According to r2SCAN meta-GGA, trigonal lithium thallium sulfide (LiTlS) (space group P3m1, No. 156) has a wavenumber of the lowest-lying optical phonon at the Brillouin zone centre (negative if imaginary) of 100.8 cm⁻¹, a ⟨ε$_{∞}$⟩ of 5.915 and a static refractive index n(0) averaged over directions of 2.432.

At the DFT (PBEsol) level, Mg2SnTe3 (space group P-3m1) shows a wavenumber of the lowest-lying optical phonon at the Brillouin zone centre (negative if imaginary) of 57.54 cm⁻¹.

At the r2SCAN meta-GGA level, cubic strontium chloride (-2.4% biaxial strain in the (111) plane) shows a wavenumber of the lowest-lying optical phonon at the Brillouin zone centre (negative if imaginary) of 130.5 cm⁻¹, a directionally averaged lattice thermal conductivity κ$_{L}$ at 300 K of 2.945 W/(m K), a phonon thermal conductivity perpendicular to the c-axis at 300 K of 3.002 W/(m K), a lattice thermal conductivity in the c direction at 300 K of 2.831 W/(m K) and an average lattice thermal conductivity of the isotopically pure crystal at 300 K of 2.966 W/(m K). Measurements on unstrained SrCl2 (Fm-3m) find a thermal conductivity of 2.2074 W/(m K) (ceramic, 299.01 K, 99% dense, hot pressed with 3 vol% TiO2, corrected for radiation and TiO2, radial heat flow) and a thermal conductivity of 2.3 W/(m K) (300 K).

At the r2SCAN meta-GGA level, monoclinic calcium hafnium niobium antimonide (Ca$_{2}$HfNbSb$_{4}$) (space group P2/m, No. 10) shows a wavenumber of the lowest-lying optical phonon at the Brillouin zone centre (negative if imaginary) of 50.11 cm⁻¹.

At the DFT (PBEsol) level, rhombohedral Br6 Cd1 Ge1 Li2 (space group R3, No. 146) shows a wavenumber of the lowest-lying optical phonon at the Brillouin zone centre (negative if imaginary) of 55.29 cm⁻¹, a ⟨ε$_{∞}$⟩ of 4.968, a static refractive index n(0) averaged over directions of 2.229 and an extraordinary minus ordinary refractive index of 0.019.

According to DFT (PBEsol), trigonal platinum silicide (Pt$_{3}$Si$_{2}$) (space group P$\bar{3}$m1, No. 164) has a wavenumber of the lowest-lying optical phonon at the Brillouin zone centre (negative if imaginary) of 71.15 cm⁻¹.

At the r2SCAN meta-GGA level, orthorhombic Al1 In2 La3 Y3 Zn3 (space group Imm2, No. 44) shows a wavenumber of the lowest-lying optical phonon at the Brillouin zone centre (negative if imaginary) of 38.32 cm⁻¹.

At the PET-OMAD-S (machine-learned potential) level, rhombohedral InCu$_{2}$Sn$_{4}$ intermetallic (space group R$\bar{3}$m, No. 166) (-1% biaxial strain in the (11-20) plane) shows a wavenumber of the lowest-lying optical phonon at the Brillouin zone centre (negative if imaginary) of 52.94 cm⁻¹.

According to DFT (PBEsol), tetragonal Sr$_{2}$AgMg intermetallic (space group P4/mmm, No. 123) has a wavenumber of the lowest-lying optical phonon at the Brillouin zone centre (negative if imaginary) of 71.76 cm⁻¹.

According to MACE-MPA-0 (machine-learned potential), LuTaO4 (space group C2/m) has a wavenumber of the lowest-lying optical phonon at the Brillouin zone centre (negative if imaginary) of 54.05 cm⁻¹.

At the WC level, In2SbTe (space group P4/mmm) shows a wavenumber of the lowest-lying optical phonon at the Brillouin zone centre (negative if imaginary) of 25.26 cm⁻¹.

According to r2SCAN meta-GGA, orthorhombic Al2 In2 N1 P3 (space group Pmm2, No. 25) (+1.5% uniaxial strain along [010]) has a wavenumber of the lowest-lying optical phonon at the Brillouin zone centre (negative if imaginary) of 72.20 cm⁻¹.

According to DFT-LDA, cubic magnesium silicide has a wavenumber of the lowest-lying optical phonon at the Brillouin zone centre (negative if imaginary) of 262.8 cm⁻¹.

According to PET-OMAD-S (machine-learned potential), RbMgInCl6 (space group P312) has a wavenumber of the lowest-lying optical phonon at the Brillouin zone centre (negative if imaginary) of 51.44 cm⁻¹.

According to PET-MAD-S 1.6 (machine-learned potential), orthorhombic As3 Cs4 Mg2 P1 Zn2 (space group Fmm2, No. 42) has a wavenumber of the lowest-lying optical phonon at the Brillouin zone centre (negative if imaginary) of 57.70 cm⁻¹.

According to DFT (PBEsol), hexagonal Al1 Hf4 N2 Te1 (space group P$\bar{6}$m2, No. 187) has a wavenumber of the lowest-lying optical phonon at the Brillouin zone centre (negative if imaginary) of 60.14 cm⁻¹, a phonon-limited basal-plane resistivity at 300 K of 24.50 μΩ·cm, a c-axis electron-phonon resistivity at 300 K of 76.49 μΩ·cm, an electron-phonon coupling parameter of 0.404 and an electron mean free path at 300 K of 5.807 nm.